Calculated properties

Al2Au8V (Cm) by DFT (r2SCAN) → magnetic moment per atom 0.00 μ_B/atom
Ca2TiRuO6 (P21/c) by DFT (r2SCAN) → magnetic moment per atom 0.20 μ_B/atom
Co3Pt4Cu5 (P3m1), on the lattice of Co3Ag4Cu5 by DFT (PBEsol) → magnetic moment per atom 0.48 μ_B/atom
VMnAl2 (P4/mmm), +1.5% biaxial strain in the (001) plane by DFT (LDA) → magnetic moment per atom 0.48 μ_B/atom
InIrO6Sr2 (C2/m), +0.75% biaxial strain in the (001) plane by DFT (r2SCAN) → magnetic moment per atom 0.20 μ_B/atom
F6LiRu (P312), +2.4% biaxial strain in the (0001) plane by optB88-vdW+SOC → magnetic moment per atom 0.37 μ_B/atom
Nb4Sn (Cmmm) by DFT (r2SCAN) → magnetic moment per atom 0.00 μ_B/atom
CrVO4 (Pmn21) by r²SCAN+U → magnetic moment per atom 0.50 μ_B/atom
CeHg3 (P6_3/mmc) by DFT (r2SCAN) → magnetic moment per atom 0.00 μ_B/atom
Fe2IrNi6 (C2/m) by DFT (r2SCAN) → magnetic moment per atom 1.22 μ_B/atom
C5N10Na12 (C2/m) by DFT (r2SCAN) → magnetic moment per atom 0.00 μ_B/atom
nine-layer rhombohedral barium ruthenate by r²SCAN0 → magnetic moment per atom 0.13 μ_B/atom [measured: BaRuO3 (3C cubic perovskite, Pm-3m): saturation moment per atom 0.16 μB]
Bi3Pd4PtSb (P6_3/mmc) by r²SCAN+rVV10 → magnetic moment per atom 0.00 μ_B/atom
rocksalt barium sulfide (Fm-3m) by r²SCAN+rVV10 → magnetic moment per atom 0.00 μ_B/atom
BaSc2Se4 (Cmcm) by r²SCAN+rVV10 → magnetic moment per atom 0.00 μ_B/atom
BCsFO4P (P2_13) by HSEsol → magnetic moment per atom 0.00 μ_B/atom
EuPtTiTe5 (P21/m) by DFT (r2SCAN) (remark: the magnetic order is undecided) → magnetic moment per atom 0.88 μ_B/atom
LiNbO3-type FeInO3 by r²SCAN+U → magnetic moment per atom 0.00 μ_B/atom
Ag2AlBO4 (I-4) by DFT (r2SCAN) → magnetic moment per atom 0.00 μ_B/atom
CrNi6Pt (Fmmm) by HISS → magnetic moment per atom 1.05 μ_B/atom
Al2Co9Ga (Immm) by hybrid DFT (HSE06) (remark: doubtful: the cell isn't fully relaxed) → magnetic moment per atom 1.34 μ_B/atom
Cl4MoOTl (C2), +1.5% biaxial strain in the (100) plane, other dimensions held by rVV10 → magnetic moment per atom 0.14 μ_B/atom
AlCoMn2 (F-43m), -1% uniaxial strain along [001] by hybrid DFT (HSE06) → magnetic moment per atom 2.02 μ_B/atom [measured: unstrained AlCoMn2 (F-43m): saturation moment per atom 0.5 μB (polycrystal, 5 K, SQUID magnetometry)]
CoF4Rb2 (001) (I4/mmm), 20.5 Å film by MS0 (remark: doubtful) → magnetic moment per atom 0.24 μ_B/atom